formula  symmetry  case  theory  remark  result  measured
Al2SrSi2O8  P-3c1  -  r²SCAN shifted to the HSE06 gap  -  photon energy hν at the 1 per micron onset of direct absorption 7.31 eV; computed E_onset − Eg 0.74 eV; photon energy hν at the 10 per micron onset of direct absorption 8.26 eV; absorption coefficient at 589 nm from direct transitions 0.00 per μm; ideal solar cell efficiency for a 0.5 μm thick absorber with direct absorption only 0.0 %  -
IrRhFe2  P4/mmm  -  r²SCAN  -  Fermi-level density of states 0.25 per eV per atom  -
TiWO5  P-1  -  r²SCAN+rVV10  -  E_form -2.76 eV atom⁻¹  -
zinc-blende CdTe  F-43m  In on Cd's site next to a vacancy of Cd  HSE  -  spin magnetic moment in the +1 charge state 0 μ_B; spin magnetic moment in the -1 charge state 0 μ_B  -
Zn24Mg11PbO36(100)  Fmm2  -  r²SCAN  -  surface formation energy 1.80 J m⁻²  -
Ta2VSb  Ama2  -  r²SCAN  -  Fermi-level density of states 0.36 per eV per atom  -
Cmcm NiB(111) on P-1 Bi4O7(110)  -  -  r²SCAN+rVV10  -  d_min (film–substrate) 1.28 Å; interface dipole potential step ΔV 1.45 eV  -
Na4O6  R3c  -  r²SCAN  -  shear modulus 21 GPa; modulus of elasticity in tension 54 GPa  -
C15H14INO  P2_1  -  r²SCAN+rVV10  -  splitting of the top two valence bands 0.00 eV  -
BiScO3  Pnma  -  r²SCAN with the gap of HSE06, with independent particles  -  Im(ñ) of the film at 365 nm 0.00; thin-film refractive index (n) at λ = 365 nm 2.68  -
Ni12TiSb3  P4/mmm  -  OFR2  -  density of states within about 0.4 eV of the Fermi energy 0.688 states/eV per atom  -
Cs2ZrF6  P-3m1  Cr on Zr's site  r²SCAN with HSE06 band edges  -  zero-phonon energy for hole capture at a centre of charge -1 4.80 eV; lattice relaxation energy for hole capture by the -1 charge state 1.42 eV; avg. phonon energy (h⁺ capture at q = -1) 53 meV; lower limit of the Huang-Rhys parameter for hole capture at q = -1 26.8; classical hole capture barrier from the configuration coordinate diagram (initial charge -1) 2.02 eV; Eem (radiative h⁺ capture, initial charge -1) 3.39 eV  -
ZrAs2O7  C2/c  at 300 K  r²SCAN  -  frequency at which the normalised accumulated lattice thermal conductivity for 100 nm crystallites reaches 50% 73 cm-1; frequency at which the normalised accumulated lattice thermal conductivity for 100 nm crystallites reaches 90% 277 cm-1  -
Hf2CeN4  Cmcm  -  HSE  -  computed electronic band gap 0.46 eV  -
CsCeC2O6  C2/c  -  r²SCAN+U  -  energy above the convex hull 0.0 meV per atom; mass density 4.19 g/cc  -
GaPd8Mg2  C2/m  -  r²SCAN  -  palladium 4d occupation number per atom 9.5; occupied Pd 4d band centre relative to EF -2.64 eV; gallium 4s occupation number per atom 1.2; occupied Ga 4s band centre relative to EF -6.86 eV; gallium 4p occupation number per atom 2.0; occupied Ga 4p band centre relative to EF -3.78 eV  -
InPd3Zr8  P4/mmm  -  r²SCAN  -  imaginary part of the interband dielectric function at 0.5 eV 53; imaginary part of the interband dielectric function at 0.75 eV 41; imaginary part of the interband dielectric function at 1 eV 34; imaginary part of the interband dielectric function at 1.25 eV 32; imaginary part of the interband dielectric function at 1.5 eV 34; imaginary part of the interband dielectric function at 2 eV 27  -
Sn2YIn  P4/mmm  -  HSE  -  elastic constant C33 87.19 GPa; elastic constant C44 29.30 GPa; isotropic Poisson ratio (VRH) 0.334; polycrystalline longitudinal sound velocity 3.571 km/s; S-wave velocity of the polycrystalline material 1.781 km/s; ΘD (elastic) 202.3 K  -
Cd3ZnMg2Se6  P1  -  GGA-PBEsol  -  E_form -0.79 eV atom⁻¹  -
TiMgN2  Pnma  -  HSE06 + spin-orbit coupling  -  a-axis Seebeck coefficient αa (undoped, T = 900 K) 184 μV/K; thermopower S (undoped, b direction, 900 K) 241 μV/K; thermopower S (undoped, c direction, 900 K) 560 μV/K  -
CuBaCl3  P2_1/c  -  r²SCAN+rVV10 shifted to the HSE06 gap  -  static refractive index n(0) 1.82; high-frequency dielectric constant 3.32; index of refraction n for 589 nm light 1.86; birefringence in the long-wavelength limit 0.025; birefringence at 589 nm 0.027; V-number 35  -
ordered W0.5Mo0.5O3  R3m  at 4 GPa  MACE-MPA-0 (machine-learned potential)  -  lowest q = 0 optical phonon frequency ν_opt (minus sign if imaginary) -77.38 cm-1  -
PtRh8  I4/mmm  -  r²SCAN  -  PDOS(EF) of rhodium 4d orbitals per eV per atom of Rh 1.33; PDOS(EF) of platinum 5d orbitals per eV per atom of Pt 0.74  -
KAg2PS4  I-42m  -  GGA-PBEsol  -  V/N 21.9 Å³/atom  volume = 22.56 Å³/atom (diffraction)
HfSrBaS4  I4mm  -  r²SCAN+rVV10  has imaginary modes; without LO-TO splitting  ω_max(Γ) 386 cm-1  -
AlNbO4(110) grown on La2Hf2O7(110)  -  -  r²SCAN+rVV10 with HSE06 band edges  -  VBO (film − the substrate) -0.561 eV; CBO (film − the substrate) -1.35 eV  -
BiAuSeS  R3m  -  r²SCAN and r²SCAN+rVV10  signs depend on the cell's orientation  r22 -0.78 pm/V; r13 -0.33 pm/V; r33 0.09 pm/V; r51 0.09 pm/V  -
CoN2O2I  Pnma  S substituting for N (site 1 of 2), 1 in 16  r²SCAN+rVV10  -  total magnetic moment per cell 1 μ_B; largest atomic spin magnetic moment 0.163 μ_B  -
β-cristobalite-type GeO2  I-42d  -  r²SCAN  -  V/N 16.1 Å³/atom  GeO2 (P42/mnm): volume = 9.22 Å³/atom (diffraction)
Al2Ga2Nd  I4/mmm  -  r²SCAN  -  bare conduction-electron plasma energy Ep 5.55 eV; lowest bare plasma energy over all polarisations 5.05 eV; position of the lowest plasmon resonance 14.08 eV; plasmonic quality factor −ε1/ε2 at 633 nm 0.16; solar absorptance αs (opaque) 36 %; visible light transmittance of a 10 nm film 17 %  -
GaTi6As2  P-62m  -  r²SCAN  -  As NQCC (absolute value) 23.8 MHz; highest NQR transition frequency for As 11.9 MHz  -
M-YTaO4  C2/c  -  r²SCAN  -  mass density 7.54 g/cc; E_compound − E_competing phases -62 meV per atom; E_coh 7.47 eV atom⁻¹  YTaO4 (phase not stated): density = 7.5 g/cm³ (Nb-activated phosphor)